DFT results

When bixbyite-type dithulium trisulfide is calculated with optB88-vdW, the formation energy per atom is -2.2 eV atom⁻¹. When LuAM [P2<sub>1</sub>/c] is calculated with r²SCAN, the formation energy per atom is -3.7 eV atom⁻¹. We ran SCAN on TiOCl [Pmmn] and found that its formation energy per atom is -2.7 eV atom⁻¹. When it is measured, the formation enthalpy is -180 kcal/mol, or -2.6 eV/atom (298 K). When Zr<sub>2</sub>AsTe<sub>2</sub> [R-3m] is calculated with r2SCAN+D4, the formation energy per atom is -1.2 eV atom⁻¹. We ran PBEsol on Nb<sub>6</sub>InSn [Pm-3] (1:1 superlattice) and found that its formation energy per atom is -0.1 eV atom⁻¹. We ran PBEsol on ScIr<sub>3</sub>B<sub>2</sub> [P6/mmm] and found that its formation energy per atom is -0.6 eV atom⁻¹. When CsCaAsS<sub>4</sub> [P2<sub>1</sub>/m] is calculated with r2SCAN+rVV10, the formation energy per atom is -1.2 eV atom⁻¹. When AgMgScF<sub>6</sub> [P-31c] is calculated with r²SCAN, the formation energy per atom is -3.4 eV atom⁻¹. When AgMn<sub>4</sub>O<sub>8</sub> [C2/m] is calculated with r2SCAN+U, the formation energy per atom is -1.6 eV atom⁻¹. We ran r2SCAN+SOC on BaCdSn [P6<sub>3</sub>/mmc] and found that its formation energy per atom is -0.7 eV atom⁻¹. We ran r²SCAN on MgCu2In2S5 [Cc] and found that its formation energy per atom is -0.8 eV atom⁻¹. When La<sub>2</sub>NiPdO<sub>6</sub> [R-3] is calculated with r2SCAN+U, the formation energy per atom is -2.4 eV atom⁻¹. When Na<sub>4</sub>SeO<sub>5</sub> [P-1] is calculated with r²SCAN, the formation energy per atom is -1.5 eV atom⁻¹. When Ti<sub>2</sub>BiSb<sub>3</sub> [Fmm2] is calculated with HSE06 (remark: doubtful: it includes the strain energy of another functional's geometry), the formation energy per atom is -0.4 eV atom⁻¹. We ran r2SCAN+U+rVV10 on CsErMnBr<sub>6</sub> [P312] and found that its formation energy per atom is -1.8 eV atom⁻¹. When Ag<sub>2</sub>PdO<sub>2</sub> [Immm] is calculated with HSEsol, the formation energy per atom is -0.2 eV atom⁻¹. When Ge<sub>2</sub>Ta<sub>2</sub>O<sub>7</sub> [Cmc2<sub>1</sub>] is calculated with r²SCAN, the formation energy per atom is -2.3 eV atom⁻¹. When La2MnPt3As4 [P-4m2] is calculated with r²SCAN, the formation energy per atom is -1.0 eV atom⁻¹. When Ag<sub>2</sub>ZnSiSe<sub>2</sub>S<sub>2</sub> [C2] is calculated with r²SCAN, the formation energy per atom is -0.5 eV atom⁻¹. We ran HSE06 on CaZn<sub>2</sub>N<sub>2</sub> [P-3m1] and found that its formation energy per atom is -0.4 eV atom⁻¹. When Rb<sub>3</sub>N<sub>2</sub>F<sub>9</sub> [P321] is calculated with r2SCAN+rVV10, the formation energy per atom is -1.5 eV atom⁻¹. We ran r2SCAN+rVV10 on Sr<sub>3</sub>Y<sub>2</sub>O<sub>6</sub> [P-3m1] and found that its formation energy per atom is -3.4 eV atom⁻¹. We ran r²SCAN on V<sub>3</sub>WRu<sub>2</sub> [Cmmm] and found that its formation energy per atom is -0.3 eV atom⁻¹. When ZrV<sub>6</sub>Ge<sub>6</sub> [P6/mmm] is calculated with r²SCAN, the formation energy per atom is -0.5 eV atom⁻¹. When La<sub>4</sub>Pt<sub>4</sub>IBr<sub>3</sub> [Cm] is calculated with r2SCAN+D3(BJ), the formation energy per atom is -1.7 eV atom⁻¹. When NdCo2In [Pmma] is calculated with PET-OMat-S (machine-learned potential), the formation energy per atom is -0.2 eV atom⁻¹. We ran r²SCAN on Mn<sub>5</sub>FeCo<sub>6</sub> [Cmmm] and found that its formation energy per atom is -0.1 eV atom⁻¹. When ZnRhTe [P-3m1] is calculated with r2SCAN+D4, the formation energy per atom is -0.3 eV atom⁻¹. We ran vdW-DF on CsCuF5 [Immm] and found that its formation energy per atom is -2.0 eV atom⁻¹. We ran r2SCAN+D3 on mcconnellite (copper(I) chromite) and found that its formation energy per atom is -1.8 eV atom⁻¹. Measurements on it find a formation enthalpy of -670.8 kJ/mol (delafossite 3R, powder, 298 K, third-law analysis of literature emf data with measured heat capacity). We ran r2SCAN+rVV10 on Bi<sub>4</sub>Te<sub>3</sub> [R-3m] and found that its formation energy per atom is -0.2 eV atom⁻¹. When Pb<sub>2</sub>HgSe<sub>2</sub>Te [Cm] is calculated with optPBE-vdW, the formation energy per atom is -0.3 eV atom⁻¹.